According to hybrid DFT (HSE06), monoclinic Ba2PdPtAu6 (C2/m) has a computed energy gap of 0.00 eV. According to DFT (r2SCAN), orthorhombic Cm2S3 (Pnma) has a Cm 6d orbital occupancy per atom of 1.9, a Cm 5f orbital occupancy per atom of 7.1, a mean energy of filled Cm 5f states referenced to the top of the valence band of -2.58 eV, a number of electrons in occupied 3p states per S atom of 4.6 and a centre of gravity of the occupied S 3p states with respect to the top of the valence band of -2.28 eV. In the lab, Ti2N (P42/mnm) shows a formation enthalpy of -397.4 kJ/mol, or -1.373 eV/atom (handbook value quoted as experimental). According to DFT (r2SCAN), trigonal Ti2N (P-3m1) has a formation enthalpy of -1.44 eV/atom. According to DFT (r2SCAN), orthorhombic CuGa2Al6 (Immm) has an interband contribution to ε2 at 3 eV of 20 and an interband contribution to ε2 at 5 eV of 4.1.